CaF6LaNa (P3), -1% biaxial strain in the (0001) plane | LDA | cell volume per atom: 12 Å³/atom
Pb4Mg2Se5Te (P-3m1), +1.2% biaxial strain in the (11-20) plane | PBEsol | cell volume per atom: 27 Å³/atom
CdMnZn2 (I4/mmm) | PBEsol | cell volume per atom: 15 Å³/atom
Gd3FeGaS7 (P63) | r2SCAN | cell volume per atom: 21 Å³/atom; vs experiment: volume 20.78 Å³/atom (293 K, diffraction)
Li2TlAsBr6 (R-3) | r2SCAN | cell volume per atom: 31 Å³/atom
Nb2Sn (Fmmm) | r2SCAN | cell volume per atom: 19 Å³/atom
CdNaPSe4 (I-4) | r2SCAN+rVV10 | cell volume per atom: 30 Å³/atom
HfLaSe3 (C2/m) | r2SCAN+rVV10 | cell volume per atom: 26 Å³/atom
Cd2SeTe3Zn2 (Pmm2) | HSE06 | cell volume per atom: 30 Å³/atom
Na3Ni2OsO6 (C2/m) | r2SCAN+U | cell volume per atom: 11 Å³/atom
Cl6CsYZn (P312) | r2SCAN+rVV10 | cell volume per atom: 32 Å³/atom
AlIr3V2 (P4/mmm) | HISS | cell volume per atom: 13 Å³/atom
Hf3RhCu2 (Cmmm) | r2SCAN | cell volume per atom: 17 Å³/atom
CuO8W2Y (P-1) | SOGGA | cell volume per atom: 13 Å³/atom; vs experiment: CuO8W2Y (P1): volume 12.59 Å³/atom (diffraction)
In7Pd16Zr6 (Fm-3m) | r2SCAN | cell volume per atom: 18 Å³/atom
half-Heusler CoMnSb (F-43m) | r2SCAN | cell volume per atom: 17 Å³/atom